Calculated properties

| Crystal | Space group | Case | Method | Result | expt. |
|---|---|---|---|---|---|
| K2NaLaBr6 | P21/c | - | hybrid DFT (HSE06) | calculated least direct gap 5.78 eV; calculated band gap with spin-orbit coupling 5.59 eV; calculated least direct gap with spin-orbit coupling 5.62 eV | - |
| cubic CaTa2O6 | - | - | hybrid DFT (HSE06) | calculated least direct gap 3.99 eV; calculated band gap with spin-orbit coupling 3.87 eV; calculated least direct gap with spin-orbit coupling 3.87 eV | CaTa2O6 (phase not stated): band gap = 4.0 eV |
| CuHgSBr | Pmma | - | hybrid DFT (HSE06) | calculated least direct gap 1.98 eV; calculated band gap with spin-orbit coupling 1.91 eV; calculated least direct gap with spin-orbit coupling 2.00 eV | - |
| CrHfF6 | I4/mmm | - | hybrid DFT (HSE06) | calculated least direct gap 3.98 eV; calculated band gap with spin-orbit coupling 3.89 eV | - |
| Rb2AsS3 | C2/m | - | hybrid DFT (HSE06) | calculated least direct gap 2.95 eV; calculated band gap with spin-orbit coupling 2.89 eV | - |
| ZnGa2SiP4 | I-42m | - | hybrid DFT (HSE06) | calculated least direct gap 2.14 eV; calculated band gap with spin-orbit coupling 2.12 eV | - |
| TiO | P1 | - | hybrid DFT (HSE06) | calculated least direct gap 1.04 eV | - |
| Li3Mg2OsO6 | C2/m | - | hybrid DFT (HSE06) | calculated least direct gap 2.87 eV | - |
| Ba2UTiS6 | C2/m | - | hybrid DFT (HSE06) | calculated least direct gap 1.07 eV | - |
| Mg4(CN2)N2 | Pnma | - | GW (G0W0 from r2SCAN) | calculated least direct gap 3.86 eV; quasiparticle weight at valence top 0.77; quasiparticle weight at conduction bottom 0.82 | - |
| Na3TeF | Pm-3m | - | hybrid DFT (HSE06) | calculated least direct gap 3.49 eV; calculated band gap with spin-orbit coupling 3.15 eV; calculated least direct gap with spin-orbit coupling 3.25 eV | - |
| NaCd2AlO4 | I-42m | - | hybrid DFT (HSE06) | calculated least direct gap 3.14 eV; calculated band gap with spin-orbit coupling 2.79 eV | - |
| Zn11Ga2O14 | R3m | no spin | r2SCAN+U | calculated least direct gap 1.29 eV | - |
| Na2ThPuF8 | I-4m2 | - | r2SCAN+U | calculated least direct gap 0.15 eV; calculated band gap with spin-orbit coupling 0.00 eV | - |
| NaCaPuF6 | P3 | - | hybrid DFT (HSE06) | calculated least direct gap 3.64 eV | - |
| Ta2PtS5 | Cmcm | - | hybrid DFT (HSE06) | calculated least direct gap 0.40 eV; calculated band gap with spin-orbit coupling 0.41 eV; calculated least direct gap with spin-orbit coupling 0.41 eV | - |
| scheelite-type BaMoO4 | I41/a | - | r2SCAN+U | calculated least direct gap 4.53 eV | optical gap = 4.5 eV (scheelite, powder, ball-milled 5 h at 500 rpm, crystallite size 24 nm, UV-Vis absorption) |
| Bi4SnS7 | Cm | - | hybrid DFT (HSE06) | calculated least direct gap 0.78 eV; calculated band gap with spin-orbit coupling 0.08 eV; calculated least direct gap with spin-orbit coupling 0.30 eV | - |
| Cs2RuCl2F4 | Fmmm | - | hybrid DFT (HSE06) | calculated least direct gap 2.27 eV | - |
| Fr2Li2HfTe4 | C222 | - | hybrid DFT (HSE06) | calculated least direct gap 2.74 eV; calculated band gap with spin-orbit coupling 2.52 eV; calculated least direct gap with spin-orbit coupling 2.70 eV | - |
| Be3Mn4Si3O12Te | P-43n | - | hybrid DFT (HSE06) | calculated least direct gap 4.43 eV; calculated band gap with spin-orbit coupling 4.32 eV | - |
| Rb2NaVSe4 | Fddd | - | hybrid DFT (HSE06) | calculated least direct gap 2.21 eV; calculated band gap with spin-orbit coupling 2.20 eV | - |
| EuBiV2O8 | I-4m2 | - | hybrid DFT (HSE06) | calculated least direct gap 2.84 eV | EuBiV2O8 (alloy, I41/amd): band gap = 2.64 eV (diffuse reflectance) |
| stoiberite (Cu5V2O10) | - | - | hybrid DFT (HSE06) | calculated least direct gap 3.12 eV | - |